elpasolite Cs$_2$NaInF$_6$ was studied in r2SCAN meta-GGA, where its ratio of bulk to shear moduli (K/G) equals 1.85, its v$_l$ equals 3.77 km/s, its sound velocity v$_T$ (shear mode) equals 2.12 km/s, its mean sound speed equals 2.35 km/s, its θ$_{Debye}$ equals 270 K and its minimum lattice thermal conductivity equals 0.66 W m-1 K-1.
As measured, CoTe2 (Pnnm) has a Debye temperature of 273 K (from heat capacity below 7 K, on a single crystal). Within r2SCAN meta-GGA, orthorhombic CoTe2 (space group Pnnm) (remark: metallic, and in good metals electrons carry most of the heat) is found to have a ratio of bulk to shear moduli (K/G) of 1.67, a v$_l$ of 4.17 km/s, a sound velocity v$_T$ (shear mode) of 2.41 km/s, a mean sound speed of 2.67 km/s, a θ$_{Debye}$ of 282 K and a minimum lattice thermal conductivity of 0.63 W m-1 K-1.